Calculated properties

Within PBEsol, ordered Zr<sub>0.5</sub>Hf<sub>1.5</sub>AlC (No. 156) is found to have a lowest optical phonon at the zone centre (negative if imaginary) of 55.83 cm⁻¹, a resistivity from phonons at 300 K (in the basal plane) of 11.79 μΩ cm, a resistivity from phonons at 300 K (along c) of 47.78 μΩ cm, an electron-phonon coupling constant λ of 0.217 and an electrons' mean free path at 300 K of 11.78 nm.
ordered Ba<sub>0.25</sub>Ca<sub>0.75</sub>MgSbH (No. 107) was studied in PBEsol, where its lowest optical phonon at the zone centre (negative if imaginary) equals 67.21 cm⁻¹.
Ca<sub>2</sub>ScPd<sub>4</sub>Sn<sub>3</sub> (No. 115) was studied in r2SCAN, where its resistivity times mean free path along worst axis equals 44.3 ×10⁻¹⁶ Ω m².
In<sub>Ag</sub> in MgLaAg<sub>2</sub> (No. 194) (1 in 16) was studied in r2SCAN, where its density of states within about 0.4 eV of the Fermi level equals 0.671 states/eV per atom.
Si<sub>B</sub> in CoBO<sub>3</sub> (No. 167) (in equilibrium with the phases into which the crystal would decompose) was studied in r2SCAN with HSE06 band edges, where its formation energy with Fermi level at valence band top (charge +1) equals 0.33 eV and its formation energy with Fermi level at valence band top (charge 0) equals 1.87 eV.
Neutral V<sub>In</sub> (site 2 of 2) in MnIn<sub>2</sub>GeO<sub>6</sub> (No. 146) (40-atom cell) was studied in PBEsol+DMFT, where its largest lasting moment of a d shell in the paramagnet equals 4.838 μB and its largest instantaneous moment of a d shell equals 4.854 μB.
Within r2SCAN, KCa7Si3O12F3 (P31c) is found to have an electrons per atom (filled shells, K 3p) of 6.0, a band centre from the valence band top (filled shells, K 3p) of -11.74 eV, an electrons per atom (filled shells, Si 3p) of 0.9, a band centre from the valence band top (filled shells, Si 3p) of -3.29 eV, an electrons per atom (filled shells, O 2p) of 5.3 and a band centre from the valence band top (filled shells, O 2p) of -1.74 eV.
CaIn<sub>2</sub>F<sub>4</sub> (No. 139) was studied in HSE06, where its calculated least direct gap equals 2.80 eV.
Within r2SCAN, TbAl<sub>3</sub> (No. 166) is found to have an absorption of a small sphere in water (400 to 700 nm) of 10 μm²/μm³ and an absorption of a small sphere in water (700 to 1350 nm) of 4.1 μm²/μm³.
Within r2SCAN, BaYSi4 (Pbam) is found to have a field gradient Vzz (Ba) of 2.67 ×10²¹ V/m², a field gradient's asymmetry (Ba) of 0.15, a quadrupole coupling size (Ba) of 15.2 MHz, a highest NQR line (Ba) of 7.65 MHz, a field gradient Vzz (Y) of 1.36 ×10²¹ V/m² and a field gradient's asymmetry (Y) of 0.79.
ZrTaW<sub>2</sub>Si<sub>2</sub> (No. 42) was studied in PBEsol, where its bulk modulus equals 227 GPa.
Within HSE06, Ge<sub>2</sub>SiAs<sub>3</sub> (No. 12) is found to have a calculated band gap of 1.04 eV.
ordered Sc<sub>0.2</sub>Ga<sub>0.4</sub>Al<sub>0.4</sub>N (No. 160) (-1% biaxial strain in the (0001) plane) was studied in PET-OMat-S (machine-learned potential), where its lowest optical phonon at the zone centre (negative if imaginary) equals 68.84 cm⁻¹.
Within r2SCAN, RuPSe (No. 14) is found to have a calculated band gap of 0.33 eV.
Within PBEsol, Hg2Mg3STe2Se2 (Pm) is found to have a formation energy of -0.67 eV per atom.
Within r2SCAN, Rh<sub>7</sub>B<sub>3</sub> (No. 186) is found to have a colour CIELAB (L*) of 83 and a colour CIELAB (a*) of 0.00.
Within r2SCAN with HSE06 band edges, V<sub>Al</sub> in GaAl<sub>2</sub>N<sub>3</sub> (No. 8) (site 2a at 0.39 0 0.28) is found to have a unpaired electrons (charge -2) of 1 and a unpaired electrons (charge -3) of 0.00.
Within r2SCAN+rVV10, ordered K<sub>0.5</sub>Na<sub>0.5</sub>I (No. 166) is found to have a quadrupole coupling size (Na) of 0.275 MHz, a highest NQR line (Na) of 0.137 MHz, a field gradient Vzz (I) of -0.22 ×10²¹ V/m², a field gradient's asymmetry (I) of 0.00, a quadrupole coupling size (I) of 3.64 MHz and a highest NQR line (I) of 1.09 MHz.
YSc2GaN4 (Pmmm) was studied in PBEsol, where its transverse speed of sound in a polycrystal equals 4.610 km/s and its elastic Debye temperature equals 673.5 K.
Y5PtS4 (I4/mmm) was studied in r2SCAN, where its interband ε2 (3 eV) equals 3.6 and its interband ε2 (5 eV) equals 4.7.
Within r2SCAN, Mg4ZnIn4 (I4/mmm) is found to have a volume of 22.1 Å³ per atom.
Within WC, Hf<sub>3</sub>VFe<sub>4</sub> (No. 123) is found to have a magnetic moment of 0.12 μB per atom.
Experiment gives InSb (F-43m) a formation enthalpy of -30.5 kJ/mol, or -0.158 eV/atom. Within MACE-MPA-0 (a learned potential that was trained on PBE), at its own relaxed structure and not DFT's, InSb is found to have a formation energy of -0.12 eV per atom.
SrLaAg2 (Amm2) was studied in r2SCAN, where its electrons per atom (filled shells, La 5d) equals 2.4, its band centre from the Fermi level (filled shells, La 5d) equals -1.49 eV, its electrons per atom (filled shells, La 4f) equals 0.1, its band centre from the Fermi level (filled shells, La 4f) equals -1.72 eV, its electrons per atom (filled shells, Ag 4d) equals 9.8 and its band centre from the Fermi level (filled shells, Ag 4d) equals -5.12 eV.